Computed values

- rhombohedral CaHgI2 [R-3m, No. 166], biaxial ε_∥ = +4.5%, (11-20) plane: TASK calculated direct gap E_g,dir 5.110 eV
- trigonal InNaS2 [P3m1, No. 156]: LDA calculated direct gap E_g,dir 1.818 eV
- orthorhombic FOSc [Pmmn, No. 59]: GW (G0W0@HSE06) calculated direct gap E_g,dir 8.145 eV
- rhombohedral AlCl6Sc [R3, No. 146]: HSE06 calculated direct gap E_g,dir 5.372 eV
- BaCd2S3 [Immm], on the lattice of BaSr2S3: HSEsol calculated direct gap E_g,dir 1.325 eV
- rhombohedral CaFPt [R-3m, No. 166]: r2SCAN (remark: doubtful: the gap is so narrow that the bands may be crossed or inverted) calculated direct gap E_g,dir 0.891 eV
- orthorhombic GeP [Cmc21, No. 36], fixed SiP cell: HSE06+D3(BJ) calculated direct gap E_g,dir 1.948 eV; vs expt.: unstrained GeP (C2/m): band gap = 0.9 eV
- trigonal Mg4S7SeZn4 [P3m1, No. 156], biaxial ε_∥ = -1.5%, (10-10) plane: HSE06 calculated direct gap E_g,dir 3.137 eV, strain energy 3.368 meV atom⁻¹, mean in-plane stress (negative in compression) -1.666 GPa
- rhombohedral KScSe2 [R3m, No. 160], (11-20) surface plane, thickness t = 13.8 Å: HSE12s calculated direct gap E_g,dir 2.572 eV
- CsGeO6Cl [P312], +1.6% uniaxial strain along [11-20], other dimensions held: r²SCAN+D3(BJ) calculated direct gap E_g,dir 2.804 eV
- triclinic MoNb2O8 [P1, No. 1], biaxial ε_∥ = +1.6%, (001) plane: PBEsol calculated direct gap E_g,dir 2.523 eV
- CoPTe [Pca21], (100) surface, 5.8 Å film: evGW0@r²SCAN calculated direct gap E_g,dir 0.715 eV